First-principles data

hexagonal YTaN2 (P63/mmc), compare: mixture; GGA-PBE; equilibrium volume V0 (GGA-PBE) 12.18 A^3/atom; ΔEf (PBE) -1.430 eV atom⁻¹
tetragonal TaVH3 (P4/nmm), compare: mixture; GGA-PBE; equilibrium volume V0 (GGA-PBE) 7.96 A^3/atom; ΔEf (PBE) -0.183 eV atom⁻¹
Y8N7 (Fm-3m), compare: mixture; GGA-PBE; equilibrium volume V0 (GGA-PBE) 15.85 A^3/atom; ΔEf (PBE) -1.578 eV atom⁻¹
monoclinic Li3BN2, compare: elements; GGA-PBE; equilibrium volume V0 (GGA-PBE) 9.47 A^3/atom; ΔEf (PBE) -0.837 eV atom⁻¹ [measured: Li3BN2 (P42/mnm): volume = 9.45 Å³/atom (diffraction); Li3BN2 (phase not stated): formation enthalpy = -534.5 kJ/mol (298 K, oxide melt solution calorimetry)]
monoclinic NaCaSbO4 (P2/m), compare: mixture; GGA-PBE; equilibrium volume V0 (GGA-PBE) 13.22 A^3/atom; ΔEf (PBE) -2.007 eV atom⁻¹
TaRhP (Pnma), compare: mixture; GGA-PBE; equilibrium volume V0 (GGA-PBE) 14.30 A^3/atom; ΔEf (PBE) -0.809 eV atom⁻¹
monoclinic CaNi3O6 (C2/m), compare: mixture; GGA-PBE; equilibrium volume V0 (GGA-PBE) 11.89 A^3/atom; ΔEf (PBE) -1.243 eV atom⁻¹; maximum atomic magnetic moment (PBE) 0.84 μ_B